Crystal & Space group & observed & Functional & Remark & Result \\
\hline
YLa$_{3}$O$_{6}$ & Ia$\bar{3}$ & - & first-order quasi-harmonic phonons in HSE06 (with r²SCAN's k-mesh correction) & - & mean linear thermal expansivity α$_{V}$/3 at 300 K from HSE06 7.9 ppm/°C; HSE06 average coefficient of linear thermal expansion between 300 and 1000 K 8.8 ppm/°C; thermodynamic Grüneisen parameter at 300 K calculated with the HSE06 hybrid functional 1.41; HSE06 thermal pressure coefficient at 300 K 2.86 MPa/K; HSE06 bulk modulus (Reuss average) at 300 K 118.8 GPa; constant-pressure heat capacity C$_{p}$ at 300 K (HSE06) 215 J/(mol K) \\
SrY4Ge3Si2O17 & P21/m & - & first-order quasi-harmonic phonons in HSE06 (with r²SCAN's k-mesh correction) & - & mean linear thermal expansivity α$_{V}$/3 at 300 K from HSE06 3.2 ppm/°C; HSE06 average coefficient of linear thermal expansion between 300 and 1000 K 4.4 ppm/°C; thermodynamic Grüneisen parameter at 300 K calculated with the HSE06 hybrid functional 0.43; HSE06 thermal pressure coefficient at 300 K 0.93 MPa/K; HSE06 bulk modulus (Reuss average) at 300 K 94.6 GPa; constant-pressure heat capacity C$_{p}$ at 300 K (HSE06) 489 J/(mol K) \\
MgB$_{4}$ & Pnma & heat capacity = 70.35 J/(mol K) (299.53 K, corrected for impurities), volume = 9.04 Å³/atom (diffraction) & first-order quasi-harmonic phonons in HSE06 (with r²SCAN's k-mesh correction) & - & mean linear thermal expansivity α$_{V}$/3 at 300 K from HSE06 5.7 ppm/°C; thermodynamic Grüneisen parameter at 300 K calculated with the HSE06 hybrid functional 1.08; HSE06 thermal pressure coefficient at 300 K 2.74 MPa/K; HSE06 bulk modulus (Reuss average) at 300 K 157.5 GPa; constant-pressure heat capacity C$_{p}$ at 300 K (HSE06) 68.5 J/(mol K); quasi-harmonic atomic volume at 300 K (HSE06) 8.96 Å^3/atom \\
CaBe2N2 & I4/mcm & - & first-order quasi-harmonic phonons in HSE06 (with r²SCAN's k-mesh correction) & - & mean linear thermal expansivity α$_{V}$/3 at 300 K from HSE06 10.7 ppm/°C; HSE06 average coefficient of linear thermal expansion between 300 and 1000 K 12.7 ppm/°C; thermodynamic Grüneisen parameter at 300 K calculated with the HSE06 hybrid functional 1.28; HSE06 thermal pressure coefficient at 300 K 3.05 MPa/K; HSE06 bulk modulus (Reuss average) at 300 K 93.1 GPa; constant-pressure heat capacity C$_{p}$ at 300 K (HSE06) 77.0 J/(mol K) \\
Al$_{2}$GaTe$_{3}$ & C2/m & - & first-order quasi-harmonic phonons in HSE06+D3 (with r²SCAN's k-mesh correction) & relaxed again to an a axis 10% shorter than its try's & mean linear thermal expansivity α$_{V}$/3 at 300 K from HSE06 9.1 ppm/°C; thermodynamic Grüneisen parameter at 300 K calculated with the HSE06 hybrid functional 0.52; constant-pressure heat capacity C$_{p}$ at 300 K (HSE06) 139.2 J/(mol K); HSE06 thermal pressure coefficient at 300 K 0.68 MPa/K \\
MgZr2O5 & Cmcm & - & first-order quasi-harmonic phonons in HSE06 (with r²SCAN's k-mesh correction) & - & mean linear thermal expansivity α$_{V}$/3 at 300 K from HSE06 6.1 ppm/°C; HSE06 average coefficient of linear thermal expansion between 300 and 1000 K 7.5 ppm/°C; thermodynamic Grüneisen parameter at 300 K calculated with the HSE06 hybrid functional 1.19; HSE06 thermal pressure coefficient at 300 K 2.78 MPa/K; HSE06 bulk modulus (Reuss average) at 300 K 150.3 GPa; constant-pressure heat capacity C$_{p}$ at 300 K (HSE06) 152.8 J/(mol K) \\
Nd3Te4 & I-43d & volume = 29.95 Å³/atom (diffraction) & first-order quasi-harmonic phonons in HSE06 (with r²SCAN's k-mesh correction) & - & mean linear thermal expansivity α$_{V}$/3 at 300 K from HSE06 22.0 ppm/°C; thermodynamic Grüneisen parameter at 300 K calculated with the HSE06 hybrid functional 2.73; HSE06 thermal pressure coefficient at 300 K 3.67 MPa/K; HSE06 bulk modulus (Reuss average) at 300 K 51.7 GPa; constant-pressure heat capacity C$_{p}$ at 300 K (HSE06) 184.1 J/(mol K); quasi-harmonic atomic volume at 300 K (HSE06) 31.28 Å^3/atom \\
ordered Mg$_{0.25}$Zn$_{0.75}$Te & I$\bar{4}$2m & - & first-order quasi-harmonic phonons in HSE06 (with r²SCAN's k-mesh correction) & - & mean linear thermal expansivity α$_{V}$/3 at 300 K from HSE06 8.3 ppm/°C; HSE06 average coefficient of linear thermal expansion between 300 and 1000 K 8.7 ppm/°C; thermodynamic Grüneisen parameter at 300 K calculated with the HSE06 hybrid functional 0.83; HSE06 thermal pressure coefficient at 300 K 1.09 MPa/K; HSE06 bulk modulus (Reuss average) at 300 K 43.2 GPa; constant-pressure heat capacity C$_{p}$ at 300 K (HSE06) 48.2 J/(mol K) \\
orthorhombic ZnSiN2 & Pna21 & - & first-order quasi-harmonic phonons in HSE06 (with r²SCAN's k-mesh correction) & - & mean linear thermal expansivity α$_{V}$/3 at 300 K from HSE06 4.0 ppm/°C; HSE06 average coefficient of linear thermal expansion between 300 and 1000 K 5.6 ppm/°C; thermodynamic Grüneisen parameter at 300 K calculated with the HSE06 hybrid functional 1.00; HSE06 thermal pressure coefficient at 300 K 2.52 MPa/K; HSE06 bulk modulus (Reuss average) at 300 K 206.6 GPa; constant-pressure heat capacity C$_{p}$ at 300 K (HSE06) 63.2 J/(mol K) \\
wurtzite ZnO & - & linear thermal expansion coefficient = 4 10⁻⁶/K (average coefficient), Grüneisen parameter = 0.81, bulk modulus = 142.4 GPa (wurtzite), heat capacity = 40.28 J/(mol K) (298 K) & first-order quasi-harmonic phonons in HSE06 (with r²SCAN's k-mesh correction) & - & mean linear thermal expansivity α$_{V}$/3 at 300 K from HSE06 4.8 ppm/°C; HSE06 average coefficient of linear thermal expansion between 300 and 1000 K 6.3 ppm/°C; thermodynamic Grüneisen parameter at 300 K calculated with the HSE06 hybrid functional 0.74; HSE06 thermal pressure coefficient at 300 K 2.04 MPa/K; HSE06 bulk modulus (Reuss average) at 300 K 140.4 GPa; constant-pressure heat capacity C$_{p}$ at 300 K (HSE06) 40.2 J/(mol K) \\
CuSr$_{2}$Si & R3m & - & first-order quasi-harmonic phonons in HSE06+D3 (with r²SCAN's k-mesh correction) & - & mean linear thermal expansivity α$_{V}$/3 at 300 K from HSE06 11.7 ppm/°C; HSE06 average coefficient of linear thermal expansion between 300 and 1000 K 12.2 ppm/°C; thermodynamic Grüneisen parameter at 300 K calculated with the HSE06 hybrid functional 0.70; HSE06 thermal pressure coefficient at 300 K 0.93 MPa/K; HSE06 bulk modulus (Reuss average) at 300 K 25.5 GPa; constant-pressure heat capacity C$_{p}$ at 300 K (HSE06) 97.2 J/(mol K) \\
NbCuO$_{3}$ & R3c & - & first-order quasi-harmonic phonons in HSE06 (with r²SCAN's k-mesh correction) & - & mean linear thermal expansivity α$_{V}$/3 at 300 K from HSE06 2.6 ppm/°C; HSE06 average coefficient of linear thermal expansion between 300 and 1000 K 3.2 ppm/°C; thermodynamic Grüneisen parameter at 300 K calculated with the HSE06 hybrid functional 0.41; HSE06 thermal pressure coefficient at 300 K 1.23 MPa/K; HSE06 bulk modulus (Reuss average) at 300 K 157.9 GPa; constant-pressure heat capacity C$_{p}$ at 300 K (HSE06) 100.5 J/(mol K) \\
Al$_{2}$LiPS$_{2}$ & I$\bar{4}$m2 & - & first-order quasi-harmonic phonons in HSE06 (with r²SCAN's k-mesh correction) & - & mean linear thermal expansivity α$_{V}$/3 at 300 K from HSE06 7.2 ppm/°C; HSE06 average coefficient of linear thermal expansion between 300 and 1000 K 8.9 ppm/°C; thermodynamic Grüneisen parameter at 300 K calculated with the HSE06 hybrid functional 0.72; HSE06 thermal pressure coefficient at 300 K 1.23 MPa/K; HSE06 bulk modulus (Reuss average) at 300 K 56.1 GPa; constant-pressure heat capacity C$_{p}$ at 300 K (HSE06) 125.4 J/(mol K) \\
InAl4N5 & Cmc21 & - & first-order quasi-harmonic phonons in HSE06 (with r²SCAN's k-mesh correction) & - & mean linear thermal expansivity α$_{V}$/3 at 300 K from HSE06 3.1 ppm/°C; HSE06 average coefficient of linear thermal expansion between 300 and 1000 K 4.8 ppm/°C; thermodynamic Grüneisen parameter at 300 K calculated with the HSE06 hybrid functional 0.76; HSE06 thermal pressure coefficient at 300 K 1.79 MPa/K; HSE06 bulk modulus (Reuss average) at 300 K 191.5 GPa; constant-pressure heat capacity C$_{p}$ at 300 K (HSE06) 160 J/(mol K) \\
margarosanite (PbCa$_{2}$Si$_{3}$O$_{9}$) & - & - & first-order quasi-harmonic phonons in HSE06 (with r²SCAN's k-mesh correction) & - & mean linear thermal expansivity α$_{V}$/3 at 300 K from HSE06 8.4 ppm/°C; HSE06 average coefficient of linear thermal expansion between 300 and 1000 K 9.5 ppm/°C; thermodynamic Grüneisen parameter at 300 K calculated with the HSE06 hybrid functional 0.71; HSE06 thermal pressure coefficient at 300 K 1.51 MPa/K; HSE06 bulk modulus (Reuss average) at 300 K 57.7 GPa; constant-pressure heat capacity C$_{p}$ at 300 K (HSE06) 260 J/(mol K) \\
B31 NiSi & - & bulk modulus = 165 GPa (powder, 300 K, synchrotron X-ray diffraction in a diamond anvil cell), heat capacity = 45.63 J/(mol K) (293 K); NiSi (Pnma): linear thermal expansion coefficient = 12 10⁻⁶/K (approximate average for polycrystalline thin film) & first-order quasi-harmonic phonons in HSE06 (with r²SCAN's k-mesh correction) & - & mean linear thermal expansivity α$_{V}$/3 at 300 K from HSE06 9.4 ppm/°C; HSE06 average coefficient of linear thermal expansion between 300 and 1000 K 10.4 ppm/°C; thermodynamic Grüneisen parameter at 300 K calculated with the HSE06 hybrid functional 1.64; HSE06 thermal pressure coefficient at 300 K 5.02 MPa/K; HSE06 bulk modulus (Reuss average) at 300 K 175.3 GPa; constant-pressure heat capacity C$_{p}$ at 300 K (HSE06) 44.2 J/(mol K) \\